Calculated properties

Compound	Space group	Functional	Remark	Result	experiment
MgTi₂FeIr₂Ga₂	P4̄m2	r²SCAN	-	log-log slope of magnetic moment versus volume 1.38; incompressibility K 171 GPa	-
Zr3Mn2Ga	P4/mmm	r²SCAN	-	log-log slope of magnetic moment versus volume 0.82; incompressibility K 94.2 GPa	-
Y₂Sc₂BiP	I4mm	r²SCAN	-	log-log slope of magnetic moment versus volume 1.62; incompressibility K 74.7 GPa	-
MgCo4P12O36	P1	r2SCAN+U	-	log-log slope of magnetic moment versus volume 0.00; incompressibility K 81.2 GPa	-
VNi₃Ir	Cm	r²SCAN	-	log-log slope of magnetic moment versus volume 3.55; incompressibility K 247 GPa	-
filled skutterudite LaFe₄Sb₁₂	-	r²SCAN	-	log-log slope of magnetic moment versus volume 6.15; incompressibility K 77.3 GPa	bulk modulus 88.9 GPa (polycrystal, experimental value quoted from Recknagel et al.)
MnFeNi₆	P4/mmm	r²SCAN	-	log-log slope of magnetic moment versus volume 0.60; incompressibility K 197 GPa	-
Sr₂CoRhO₆	C2/m	r2SCAN+U	-	log-log slope of magnetic moment versus volume 0.02; incompressibility K 161 GPa	-
Sc₉Sn₃C₂	P3̄m1	r²SCAN	-	log-log slope of magnetic moment versus volume 0.97; incompressibility K 89.1 GPa	-
V₂RhIr	Cmmm	r²SCAN	-	log-log slope of magnetic moment versus volume 9.46; incompressibility K 251 GPa	-
Y₂MnIr₃P₄	P4̄m2	r²SCAN	-	log-log slope of magnetic moment versus volume 1.15; incompressibility K 162 GPa	-
HoIr	Pm3̄m	r²SCAN	4f moments left out	log-log slope of magnetic moment versus volume 5.70	-